formula & space group & case & functional & result & lab value \\
\hline
hexagonal LaBr₃ & - & using the r2SCAN-rVV10 relaxed structure & an optimally tuned hybrid with spin-orbit coupling & calculated least direct gap 5.64 eV & band gap 5.9 eV \\
CaLa₂Rh₄Sn₃ & P-4m2, #115 & - & r2SCAN & resistivity times mean free path along worst axis 35.0 ×10⁻¹⁶ Ω m² & - \\
Ca₂Rh₃As₂ & C2/m, #12 & - & r2SCAN & mean Bader basin volume (Ca) 13.4 Å³; mean Bader basin volume (Rh) 21.0 Å³; mean Bader basin volume (As) 20.1 Å³ & - \\
CaPd₉Hg₂ & I4/mmm, #139 & - & r2SCAN & volume 16.5 Å³ per atom & - \\